[DFT (r2SCAN)] MgCu4Sn-type Ni4MgY: C_v(50 K) = 28.8 J/(mol K), C_v(100 K) = 85.2 J/(mol K), C_v(200 K) = 127.8 J/(mol K), C_v(298 K) = 139.2 J/(mol K), C_v(600 K) = 147.0 J/(mol K), C_v(1000 K) = 148.8 J/(mol K)
[r2SCAN+rVV10] thallium gallium telluride TlGaTe2 in I4/mcm: C_v(50 K) = 58.8 J/(mol K), C_v(100 K) = 82.4 J/(mol K), C_v(200 K) = 94.4 J/(mol K), C_v(298 K) = 97.2 J/(mol K), C_v(600 K) = 99.2 J/(mol K), C_v(1000 K) = 99.6 J/(mol K)
[DFT (r2SCAN)] cobalt aluminum silicide Co2AlSi2 in P-3m1: minimum optical phonon frequency ω_min at the Γ point (imaginary modes negative) = 222.2 cm^-1, α_V/3 (300 K) = 8.869 ppm/°C, in-plane (⊥ c) coefficient of linear thermal expansion at 300 K = 11.40 ppm/°C, α_c at 300 K = 3.800 ppm/°C, Grüneisen γ(300 K) = 1.771, Cp (300 K) = 108.20 J/(mol K)
[first-order quasi-harmonic phonons in HSE06 (with r2SCAN's k-mesh correction)] CsErZnTe3 in Cmcm: orientationally averaged CLTE at T = 300 K calculated with HSE06 = 23.9 ppm/°C, HSE06 Grüneisen parameter γ at 300 K = 1.16, HSE06 thermal pressure coefficient at 300 K = 1.28 MPa/K, K_R (300 K, HSE06) = 16.4 GPa, constant-pressure heat capacity C_p at 300 K (HSE06) = 150.6 J/(mol K), V(300 K) from first-order QHA with HSE06 = 37.55 Å^3/atom; vs measured: volume 35.01 Å³/atom (153 K, diffraction)
[r2SCAN+U] MnAlO(PO4) in P21/c: phonon contribution to the entropy (T = 50 K) = 8.0 J/(mol K), phonon contribution to the entropy (T = 100 K) = 31.2 J/(mol K), phonon contribution to the entropy (T = 200 K) = 84.0 J/(mol K), phonon contribution to the entropy (T = 298 K) = 129.6 J/(mol K), phonon contribution to the entropy (T = 600 K) = 236.8 J/(mol K), phonon contribution to the entropy (T = 1000 K) = 329.6 J/(mol K)
[DFT (r2SCAN)] AgAsO2 in C2: C_v(50 K) = 27.2 J/(mol K), C_v(100 K) = 47.6 J/(mol K), C_v(200 K) = 69.6 J/(mol K), C_v(298 K) = 81.2 J/(mol K), C_v(600 K) = 93.6 J/(mol K), C_v(1000 K) = 97.6 J/(mol K)
[r2SCAN, harmonic] lithium uranium nitride Li3UN3 in Pm-3m: r2SCAN ratio of the top to the bottom of the first phonon gap (1 if gapless) = 1.42, zero-point vibrational energy (ZPVE) from the r2SCAN meta-GGA = 64.6 meV/atom, S_vib(298 K, r2SCAN) = 125.3 J/(mol K)
[r2SCAN+U] niobium molybdenum oxide Nb9MoO25 in C2: energy above hull (E_hull) = 15 meV/atom, DOS at the Fermi level = 0.16 per eV per atom, unenhanced Sommerfeld coefficient γ = 12.9 mJ/(mol K²), theoretical density = 4.58 g/cm^3
[a learned potential, quasi-harmonic to first order, at constant pressure, without any electrons' part, on a structure that the potential relaxed and DFT didn't] titanium oxide Ti2O3 in R-3c: constant-pressure heat capacity at 300 K from a machine-learning potential = 93.5 J/(mol K); vs measured: heat capacity 97.4 J/(mol K) (corundum structure, 300 K)
[DFT (r2SCAN)] Hf2ZrSb in Cmcm: energy above hull (E_hull) = 37 meV/atom, E_coh = 5.70 eV per atom, DOS at the Fermi level = 0.51 per eV per atom, unenhanced Sommerfeld coefficient γ = 4.80 mJ/(mol K²), theoretical density = 10.51 g/cm^3, formation energy per atom including spin-orbit coupling = -0.462 eV per atom
[DFT (r2SCAN)] Ba-La-In compound BaLa2In3 in P4/mmm: energy above hull (E_hull) = 38 meV/atom, E_coh = 3.44 eV per atom, DOS at the Fermi level = 0.69 per eV per atom, unenhanced Sommerfeld coefficient γ = 9.84 mJ/(mol K²), theoretical density = 6.29 g/cm^3
[DFT (r2SCAN)] Ni-Rh-Pt compound NiRh9Pt2 in P4/mmm: energy above hull (E_hull) = 33 meV/atom, E_coh = 5.41 eV per atom, DOS at the Fermi level = 1.22 per eV per atom, unenhanced Sommerfeld coefficient γ = 34.3 mJ/(mol K²), theoretical density = 13.79 g/cm^3, formation energy per atom including spin-orbit coupling = -0.002 eV per atom
[DFT (r2SCAN)] MgCu2GeSe4 in I-42m: phonon contribution to the entropy (T = 50 K) = 40.0 J/(mol K), phonon contribution to the entropy (T = 100 K) = 108.0 J/(mol K), phonon contribution to the entropy (T = 200 K) = 216.0 J/(mol K), phonon contribution to the entropy (T = 298 K) = 288.8 J/(mol K), phonon contribution to the entropy (T = 600 K) = 424.0 J/(mol K), phonon contribution to the entropy (T = 1000 K) = 524.8 J/(mol K)
[DFT (r2SCAN)] Pd5CuAu6 in Immm: energy above hull (E_hull) = 17 meV/atom, E_coh = 3.85 eV per atom, DOS at the Fermi level = 0.42 per eV per atom, unenhanced Sommerfeld coefficient γ = 12.0 mJ/(mol K²), theoretical density = 15.45 g/cm^3, formation energy per atom including spin-orbit coupling = -0.111 eV per atom
[DFT (r2SCAN)] Y-Ru-Rh-Ga compound YRuRhGa2 in I-4m2: energy above hull (E_hull) = 24 meV/atom, E_coh = 5.00 eV per atom, DOS at the Fermi level = 0.25 per eV per atom, unenhanced Sommerfeld coefficient γ = 2.90 mJ/(mol K²), theoretical density = 8.08 g/cm^3
[HSE06, harmonic, at constant volume] Os2FeSrBa4O12 in C2/m: isochoric phonon heat capacity at 298 K (harmonic, HSE06 hybrid functional) = 408 J/(mol K)
[DFT (r2SCAN)] glassy Ta0.62Si0.23B0.08Ni0.07 (remark: a learned potential made the glass): DOS at the Fermi level = 0.52 per eV per atom, band-structure Sommerfeld coefficient γ_band = 1.4 ×10⁻⁴ k_B/K per atom
[DFT (r2SCAN)] CaMg5Sb4 in P-3m1: minimum optical phonon frequency ω_min at the Γ point (imaginary modes negative) = 44.41 cm^-1, α_V/3 (300 K) = 16.68 ppm/°C, Grüneisen γ(300 K) = 1.564, Cp (300 K) = 241.6 J/(mol K), entropy S at T = 298.15 K = 367.4 J/(mol K)
[DFT (r2SCAN)] sodium copper protactinium selenide NaCuPaSe4 in P2_1/m: energy above hull (E_hull) = 21 meV/atom, E_coh = 4.20 eV per atom, DOS at the Fermi level = 0.12 per eV per atom, unenhanced Sommerfeld coefficient γ = 2.03 mJ/(mol K²), theoretical density = 6.22 g/cm^3, formation energy per atom including spin-orbit coupling = -1.148 eV per atom
[DFT (r2SCAN)] Ca-Pd-Al compound CaPd2Al2 in P4/nmm: energy above hull (E_hull) = 29 meV/atom, E_coh = 4.30 eV per atom, DOS at the Fermi level = 0.48 per eV per atom, unenhanced Sommerfeld coefficient γ = 5.60 mJ/(mol K²), theoretical density = 5.40 g/cm^3
[DFT (r2SCAN)] tetragonal FeSi2: C_v(50 K) = 4.2 J/(mol K), C_v(100 K) = 22.8 J/(mol K), C_v(200 K) = 50.7 J/(mol K), C_v(298 K) = 62.1 J/(mol K), C_v(600 K) = 71.4 J/(mol K), C_v(1000 K) = 73.5 J/(mol K); vs measured: FeSi2 (β-lebeauite, Cmce): heat capacity 15.79 cal/(mol K) (298 K)
[DFT (r2SCAN)] Ti-Cu-In compound Ti2CuIn in I4/mmm: energy above hull (E_hull) = 37 meV/atom, E_coh = 4.10 eV per atom, DOS at the Fermi level = 0.40 per eV per atom, unenhanced Sommerfeld coefficient γ = 3.76 mJ/(mol K²), theoretical density = 6.84 g/cm^3
[PBEsol+DMFT] ruthenium cobalt oxide RuCoO3 in R-3: Sommerfeld coefficient γ = 22.770 mJ/(mol K²)
[DFT (r2SCAN)] titanium iron germanide Ti2Fe3Ge2 in R3m: energy above hull (E_hull) = 190 meV/atom, E_coh = 4.70 eV per atom, DOS at the Fermi level = 0.23 per eV per atom, unenhanced Sommerfeld coefficient γ = 3.71 mJ/(mol K²), theoretical density = 7.23 g/cm^3